First-principles data

Within r2SCAN+rVV10, the (011) facet of cesium manganese telluride (Cs2Mn3Te4) [#72] (Mn termination above Te) is found to have a position of filled surface states above the valence band edge of 0.75 eV and an average surface stress (f_xx + f_yy)/2 (positive in tension) of 0.0 N/m.
CrRh4CuGa2 intermetallic [#123] was studied in r2SCAN+SOC, where its anisotropy constant K equals 0.41 MJ/m³ and its anisotropy energy E_ani equals 0.27 meV per magnetic atom.
LaYO3(110) [Pnma] covered by Hf2Te(100) [C2/m] was studied in r2SCAN+rVV10, where its smallest cross-interface atomic separation equals 2.03 Å and its dipole potential step across the interface equals 2.93 eV.
Sr2TeSe [R-3m] was studied in r2SCAN+rVV10, where its single-axis rms displacement u_rms (Sr, 0 K) equals 0.044 Å, its single-axis rms displacement u_rms (Te, 0 K) equals 0.040 Å and its single-axis rms displacement u_rms (Se, 0 K) equals 0.045 Å.
rubidium platinum sulfide (Rb2PtS2) [#71] (at 300 K) was studied in r2SCAN+rVV10, where its median speed of heat-carrying phonons along the lowest-κ direction equals 1.4 km s⁻¹ and its median τ of heat-carrying phonons along the direction of lowest κ equals 14 ps.
Within DFT-r2SCAN, NbNi4Ru intermetallic [#216] is found to have a modulus of rigidity of 124 GPa, a modulus of elasticity of 318 GPa, a ν of 0.28, a D_calc of 9.87 g/cm3, a bulk modulus −V(∂P/∂V) of 244 GPa and a universal anisotropic index of 0.00.
A neutral Ag vacancy in AgMn2InTe4 [I-42m] (Ag-rich) was studied in r2SCAN+rVV10, where its formation energy E_f equals 1.0 eV.
Cu2CdSnTe2S2 [Fmm2] was studied in DFT-r2SCAN, where its phonon MFP at 50% of cumulative κ_L at 300 K from the Boltzmann transport equation with r2SCAN equals 99.6 nm and its 4ph share of heat-carrying phonon scattering at T = 300 K in r2SCAN equals 17.5 %.
Within DFT-r2SCAN, Ni5Zn2Al intermetallic [#139] is found to have an interband contribution to ε_2 at 3 eV of 8.3 and an interband contribution to ε_2 at 5 eV of 9.1.
Na2SO4 [#63] was studied in DFT-r2SCAN (remark: without LO-TO splitting), where its maximum zone-center phonon frequency (no LO-TO splitting) equals 1202 1/cm. When Na2SO4 (thenardite, Fddd) is measured, the highest zone-centre phonon is 1154 cm⁻¹ (Raman spectroscopy).
Within r2SCAN with HSE06 band edges, an O-site vacancy (V_O) in ZnTi(BO3)2 [#14] (site 4e at 0.06 0.67 0.9) (remark: further charges may be stable) is found to have a zero-phonon line for hole capture in charge state +1 of 3.46 eV, a Franck-Condon shift d_FC for capture of a hole by a center of charge +1 of 0.57 eV, a mean phonon energy E_ph for capture of a hole by the +1 charge state of 99 meV, a HR factor S, lower limit (h⁺ capture, charge state +1) of 5.8, a classical hole capture barrier (q = +1) of 3.63 eV and a peak photon energy emitted if hole capture by the +1 charge state is radiative of 2.88 eV.
La2YZn2Ga2 intermetallic [#166] was studied in DFT-r2SCAN, where its plasma frequency ω_p equals 2.94 eV, its root mean square (RMS) electron velocity on the Fermi surface equals 3.20 ×10⁵ m/s, its bulk resistivity × electron mean free path equals 20.3 ×10⁻¹⁶ Ω m², its minimum plasma frequency equals 2.25 eV, its largest principal plasma frequency equals 3.98 eV and its best-axis ρλ equals 12.5 ×10⁻¹⁶ Ω m².
Within DFT-PBEsol, Co2NiPtAl4 intermetallic [#25] is found to have a polycrystalline longitudinal elastic wave velocity v_l of 5.728 km s⁻¹, a transverse elastic wave velocity in the polycrystal of 2.736 km s⁻¹ and a Debye temperature (elastic) of 397.4 K.
PdPt3Zn [P21/m] was studied in DFT-r2SCAN, where its ratio of absorption cross-section to particle volume for a small sphere suspended in water at wavelengths of 400 to 700 nm equals 16 μm²/μm³ and its ratio of absorption cross-section to particle volume for a small sphere suspended in water at wavelengths of 700 to 1350 nm equals 3.4 μm²/μm³.
BaSrAlTaO6 [#216] was studied in an optimally tuned hybrid with spin-orbit coupling, where its calculated band gap equals 5.8 eV.
CaMgCoF6 [P-31c] was studied in DFT-HSE06, where its size of the largest magnetic moment inside any cobalt atomic sphere equals 2.66 Bohr magnetons.
Within DFT-HSE06, cesium copper gold chloride (Cs2CuAuCl6) [#139] is found to have a calculated E_g^dir of 0.88 eV, a calculated band gap with SOC of 0.88 eV and a calculated smallest direct gap including spin–orbit coupling (SOC) of 0.93 eV.
Y3Mg3RhPtCu [P-6] was studied in DFT-r2SCAN, where its L* value equals 81, its CIELAB a* equals 0.00, its b* coordinate in CIELAB colour space equals 4 and its C*_ab equals 4.
Within DFT-r2SCAN, La2Au3 intermetallic [#166] is found to have a DOS(E_F) (with SOC) of 0.87 per eV per atom.
Within rVV10, Sn substituting for Sb (Sn_Sb) (site 2 of 2) in SbS2 [#12] (1 in 12) is found to have an energy of substitution of 0.1 eV.
YIr2B2 [Fddd] was studied in DFT-r2SCAN, where its magnetic moment equals 0.0 μB/atom.
CaMnTa2N4 [Cmcm] was studied in DFT-r2SCAN, where its N(E_F) equals 0.047 per eV per atom.
SrPb intermetallic [#63] was studied in DFT-r2SCAN, where its elastic constant C44 equals 17.6 GPa, its elastic constant C55 equals 29.8 GPa and its elastic constant C66 equals 11.4 GPa.
chromium manganese gallium carbide (Cr2Mn4Ga3C3) [#15] was studied in DFT-r2SCAN, where its d_NN(Cr–C) equals 1.98 Å, its d_NN(Mn–C) equals 2.01 Å and its d_NN(Mn–Ga) equals 2.66 Å.
Within r2SCAN+U, FeCO3 [#15] is found to have a vibrational free energy at 50 K of 103 meV atom⁻¹, a vibrational free energy at 100 K of 102 meV atom⁻¹, a vibrational free energy at 200 K of 95 meV atom⁻¹, a vibrational free energy at 298 K of 82 meV atom⁻¹, a vibrational free energy at 600 K of 11 meV atom⁻¹ and a vibrational free energy at 1000 K of -133 meV atom⁻¹.
ScCdSn intermetallic [#65] was studied in DFT-r2SCAN, where its Sn 5p PDOS per atom integrated over occupied states equals 3.3 and its occupied Sn 5p band center relative to the Fermi level equals -2.92 eV.
Ga3AlPSb3 [R3m] was studied in PET-OMAD-S (machine-learned potential), where its ΔH_f equals -0.1 eV/atom.
iron vanadium oxide (FeV2O6) [#15] was studied in r2SCAN+U, where its calculated E_g^dir equals 1.36 eV.
Within DFT-r2SCAN, BaInSn intermetallic [#187] is found to have a volume per atom of 35 A^3/atom.
indium gallium telluride (InGaTe3) [#36] (+1.5% uniaxial strain along [100]) was studied in HSE06+D3(BJ), where its calculated minimum direct energy gap equals 1.067 eV, its strain-induced change in total energy equals 1.304 meV atom⁻¹ and its uniaxial stress (tension positive) equals 0.896 GPa.
Within DFT-r2SCAN, F on O's site next to a vacancy of Hf in HfO2 [Pca21] (remark: F_O–v_Hf can rearrange into a lower defect; v_Hf can rearrange into a lower defect) is found to have a binding energy (positive means attraction) for F_O[1+] + V_Hf[2−] → (F_O-V_Hf)[1−] of 1.14 eV.
Y3VC2N2 [#194] (double counting: fixed, bands: r2scan, kelvin: 600) was studied in r2SCAN+DMFT at 600 K with a fixed double counting, paramagnetic, where its gap in the paramagnetic DMFT spectral function equals 0.0 eV, its DMFT mass enhancement 1/Z equals 1.21, its coefficient of the T-linear electronic heat capacity per formula unit in DMFT equals 6.0 mJ/(mol K²), its max. long-lived local moment m_z (DMFT, PM phase) equals 0.20 Bohr magnetons and its max. local √⟨m_z²⟩ (DMFT) equals 1.75 Bohr magnetons.